Calculated properties

At the r2SCAN meta-GGA level, Zr2Fe3Ni in R-3m shows a shear modulus μ of 73.3 GPa, an elastic modulus (E) of 188 GPa, a Poisson ratio of 0.28, a ρ_calc of 7.80 g/cm³, a bulk modulus of elasticity of 143 GPa and a universal elastic anisotropy (AU) of 0.09.
According to r2SCAN meta-GGA, Al4NiEr in Cmcm has a shear modulus μ of 66.7 GPa, an elastic modulus (E) of 165 GPa, a Poisson ratio of 0.23, a ρ_calc of 5.51 g/cm³, a bulk modulus of elasticity of 103 GPa and a universal elastic anisotropy (AU) of 0.38.
According to r2SCAN meta-GGA, Ti3Ir2Ge3 in P-62m has a shear modulus μ of 86.5 GPa, an elastic modulus (E) of 221 GPa, a Poisson ratio of 0.28, a ρ_calc of 9.76 g/cm³, a bulk modulus of elasticity of 164 GPa and a universal elastic anisotropy (AU) of 0.04.
According to r2SCAN meta-GGA, Mo2Sc3Si3 in P63/mcm has a shear modulus μ of 95.4 GPa, an elastic modulus (E) of 235 GPa, a Poisson ratio of 0.23, a ρ_calc of 5.07 g/cm³, a bulk modulus of elasticity of 147 GPa and a universal elastic anisotropy (AU) of 0.29.
According to r2SCAN meta-GGA, Ti2NbRu3 in P4/mmm has a shear modulus μ of 101 GPa, an elastic modulus (E) of 265 GPa, a Poisson ratio of 0.31, a ρ_calc of 9.17 g/cm³, a bulk modulus of elasticity of 238 GPa and a universal elastic anisotropy (AU) of 0.13.
At the r2SCAN meta-GGA level, LiBS2O8 in Pc shows a shear modulus μ of 19.5 GPa, an elastic modulus (E) of 49.1 GPa, a Poisson ratio of 0.26, a ρ_calc of 2.28 g/cm³, a bulk modulus of elasticity of 31.2 GPa and a universal elastic anisotropy (AU) of 0.66.
According to r2SCAN meta-GGA, IrRh2Ge4 in C2/m has a shear modulus μ of 57.9 GPa, an elastic modulus (E) of 152 GPa, a Poisson ratio of 0.31, a ρ_calc of 9.43 g/cm³, a bulk modulus of elasticity of 131 GPa and a universal elastic anisotropy (AU) of 1.0.
At the r2SCAN meta-GGA level, TaMoO4 in I41md shows a shear modulus μ of 81 GPa and an elastic modulus (E) of 218 GPa.
According to r2SCAN meta-GGA, ZnCuSc3 in Cmcm has a shear modulus μ of 41.7 GPa, an elastic modulus (E) of 106 GPa, a Poisson ratio of 0.27, a ρ_calc of 4.56 g/cm³ and a bulk modulus of elasticity of 77.4 GPa.
According to r2SCAN+rVV10, Nd6OsTe2 in P-62m has a shear modulus μ of 28 GPa and an elastic modulus (E) of 73 GPa.
At the r2SCAN+rVV10 level, AlGeSe in R-3m shows a shear modulus μ of 23 GPa and an elastic modulus (E) of 57 GPa.
According to r2SCAN meta-GGA, YAuOTe in Cmme has a shear modulus μ of 38.5 GPa, an elastic modulus (E) of 100 GPa, a Poisson ratio of 0.30, a ρ_calc of 8.51 g/cm³, a bulk modulus of elasticity of 82.5 GPa and a universal elastic anisotropy (AU) of 0.63.
According to r2SCAN meta-GGA, SnCoY in Pnma has a shear modulus μ of 51.2 GPa, an elastic modulus (E) of 126 GPa, a Poisson ratio of 0.23, a ρ_calc of 7.00 g/cm³, a bulk modulus of elasticity of 77.1 GPa and a universal elastic anisotropy (AU) of 0.25.
At the r2SCAN meta-GGA level, AlAu2MgTh in P4/nmm shows a shear modulus μ of 24 GPa and an elastic modulus (E) of 65 GPa.
According to r2SCAN meta-GGA, CdRu3Nb2 in P-3m1 has a shear modulus μ of 94 GPa and an elastic modulus (E) of 247 GPa.
At the r2SCAN+U level, Mn3P4O14 in P1 shows a shear modulus μ of 25.6 GPa, an elastic modulus (E) of 63.1 GPa, a Poisson ratio of 0.23, a ρ_calc of 2.90 g/cm³, a bulk modulus of elasticity of 22.3 GPa and a universal elastic anisotropy (AU) of 5.5.
According to r2SCAN+U, Ta6CoZnCu8O24 in R3 has a shear modulus μ of 86 GPa and an elastic modulus (E) of 223 GPa.
As measured, Mn5Si3 (hexagonal, P63/mcm) has a density of 6.01 g/cm³. According to r2SCAN meta-GGA, Mn5Si3 in I4mm has a shear modulus μ of 86.3 GPa, an elastic modulus (E) of 209 GPa, a Poisson ratio of 0.21, a ρ_calc of 6.21 g/cm³, a bulk modulus of elasticity of 120 GPa and a universal elastic anisotropy (AU) of 0.73.
At the r2SCAN meta-GGA level, half-Heusler RuTaSb shows a shear modulus μ of 77.9 GPa, an elastic modulus (E) of 206 GPa, a Poisson ratio of 0.32, a ρ_calc of 11.5 g/cm³, a bulk modulus of elasticity of 192 GPa and a universal elastic anisotropy (AU) of 0.00.
At the r2SCAN+rVV10 level, ZnY3Te in C2/m shows a shear modulus μ of 35.1 GPa, an elastic modulus (E) of 88.3 GPa, a Poisson ratio of 0.26, a ρ_calc of 5.66 g/cm³, a bulk modulus of elasticity of 60.6 GPa and a universal elastic anisotropy (AU) of 0.72.
According to r2SCAN meta-GGA, Rh3RuLa8 in C222 has a shear modulus μ of 13.8 GPa, an elastic modulus (E) of 36.0 GPa, a Poisson ratio of 0.31, a ρ_calc of 6.36 g/cm³, a bulk modulus of elasticity of 30.6 GPa and a universal elastic anisotropy (AU) of 0.13.
When Cu2ZnSnS4 (ordered kesterite, I-4) is measured, the bulk modulus is 74 GPa (300 K, high-pressure powder XRD). When Cu2ZnSnS4 (tetragonal, I-4) is measured, the density is 4.49 g/cm³ (directly measured density). At the r2SCAN meta-GGA level, CZTS in P-42c shows a shear modulus μ of 32.0 GPa, an elastic modulus (E) of 84.4 GPa, a Poisson ratio of 0.32, a ρ_calc of 4.60 g/cm³, a bulk modulus of elasticity of 77.2 GPa and a universal elastic anisotropy (AU) of 0.92.
According to r2SCAN+D4, AgBiO2 in P21/m has a shear modulus μ of 17 GPa and an elastic modulus (E) of 46 GPa.
According to r2SCAN meta-GGA, Mn3Nb3C in I41md has a shear modulus μ of 117 GPa and an elastic modulus (E) of 279 GPa.